First-principles data

Formula  Symmetry  Case  Functional  Remark  Result  observed
Ag2Sr9As2S7  R-3m, rhombohedral  -  DFT-PBE  -  energy above competing phases 22 meV/atom  -
LiIn2Ge  Fm-3m, cubic  -  DFT-PBEsol  -  lowest optical phonon at the zone centre (negative if imaginary) 84.13 cm⁻¹  -
NaScO2  I41/amd, tetragonal  -  DFT-r2SCAN  -  volume 11.3 Å³/atom  NaScO2 (R-3m): volume = 11.77 Å³/atom (diffraction)
famatinite Cu3SbS4  -  -  DFT-r2SCAN  -  density 4.72 g/cm³; cohesive energy 3.57 eV/atom; states at Fermi level 0.12 per eV per atom  density = 4.52 g/cm³ (famatinite, given as specific gravity)
hcp Lu  -  -  AM05  -  density of states within about 0.2 eV of the Fermi level 1.608 states/eV per atom; mean Fermi velocity 3.274 10⁵ m/s  -
ScNi4As2  P42/mnm  -  DFT-PBE  -  lowest plasma frequency of any direction 2.23 eV; highest plasma frequency of any direction 3.62 eV; root-mean-square Fermi velocity 2.60 10⁵ m/s; resistivity times mean free path 18.3 10⁻¹⁶ Ω m²; resistivity times mean free path, along the best axis 11.0 10⁻¹⁶ Ω m²; resistivity times mean free path, along the worst axis 27.5 10⁻¹⁶ Ω m²  -
Tl5O2I  P21/m, monoclinic  -  r²SCAN+rVV10  -  density 9.01 g/cm³; cohesive energy 3.02 eV/atom  -
melilite-type Na2LiBe2F7  -  -  DFT-HSE06  -  computed least direct gap 9.73 eV  -
Pd2AgSn  P-6m2, hexagonal  -  r²SCAN+rVV10+SOC  -  density of states within about 0.2 eV of the Fermi level 0.340 states/eV per atom; mean Fermi velocity 7.000 10⁵ m/s  -
CdIn2  I4/mmm  -  DFT-r2SCAN  -  formation energy 0.02 eV/atom  -
Sn2S3Se  C2/m  sheet, 1 layer  PET-MAD-S 1.6+D3(BJ) (machine-learned potential)  -  cleavage energy 0.30 J/m2  -
AlH3  R-3c, rhombohedral  at 10 GPa  GLLB-SC  -  hole mass (harmonic mean over directions) 0.797 m_e  -
NiSi2  Fm-3m  +1.5% shear strain between [001] and [110]  GFN1-xTB (tight binding)  without LO-TO splitting  highest zone-center phonon 193 cm-1  -
MgRhH2  P4/mmm  -  r²SCAN+rVV10, from the Fermi surface  -  mean plasma frequency 6.14 eV  -
Al3P2As  P3m1  -  DFT (LDA)  -  static dielectric constant 10.8  -
TiNiSi  F-43m  -  WC  -  hole mass (harmonic mean over directions) 1.148 m_e  -
GdPt5  F-43m  -  DFT-PBE  -  volume 17.9 Å³/atom  -
KInS2  R-3m, rhombohedral  (11-20) face, 5.8 Å film  DFT (LDA)  -  surface ionization energy 4.63 eV  -
AcPd3  Pm-3m, cubic  -  DFT-r2SCAN  -  phonon-limited resistivity at 300 K along the best direction in r2SCAN 6.92 μΩ cm; ratio of the highest to the lowest resistivity by direction in r2SCAN 1; phonon-limited resistivity at 77 K by Ziman's formula in r2SCAN 1.45 μΩ cm; rise of the phonon-limited resistivity with temperature at 300 K in r2SCAN 0.34 % per K; Drude lifetime of the electrons at 300 K in r2SCAN 31.6 fs; plasma energy in r2SCAN 4.73 eV  -
KEuPSe4  P21/m, monoclinic  -  r²SCAN+rVV10  -  formation energy -1.16 eV/atom  -
zincblende Si0.5Ge0.5  F-43m, cubic  -0.5% biaxial strain in the (001) plane  PBE0  -  computed smallest direct gap 3.474 eV  -
Li3ScSb2  P-3m1, trigonal  element: Sb  PBEsol, harmonic  -  lowest optical phonon at Γ (negative if imaginary) by PBEsol 97 cm⁻¹; highest phonon at Γ without the LO shift by PBEsol 420 cm⁻¹; lowest phonon among the waves that double the cell (negative if imaginary) by PBEsol 55 cm⁻¹; most imaginary phonon (negative, or 0 if there is none) by PBEsol 0 cm⁻¹; top of the phonon spectrum by PBEsol 430 cm⁻¹; mean phonon frequency by PBEsol 221 cm⁻¹  -
CaAg  R-3m, rhombohedral  -  DFT-r2SCAN  -  bulk modulus 40 GPa  -
ThSnTe  I4/mmm  -  r²SCAN+rVV10  -  density 8.99 g/cm³; energy above competing phases -126 meV/atom; cohesive energy 5.26 eV/atom; states at Fermi level 0.19 per eV per atom  -